Calculated properties

Nb₂NiSe₄ (C2/m, #12) | DFT-HSE06 | calculated band gap 0.00 eV
CaHfSe3 (P63/mmc) | r²SCAN+rVV10 | volume 26.3 Å³ per atom
TiMnO3 (R3c), at 2.5 GPa | DFT-HSE06 | calculated smallest direct gap 3.110 eV | largest spin moment on one atom 4.125 μB; vs observed: TiMnO3 (R3c) at ambient pressure: ordered moment = 3.9 μB (for Mn, 2 K, neutron diffraction)
tin monotelluride (Pnma, #62), F_Te defect | DFT-HSE06 | transition level above valence band (+1/0) 0.47 eV | transition level below conduction band (+1/0) 0.00 eV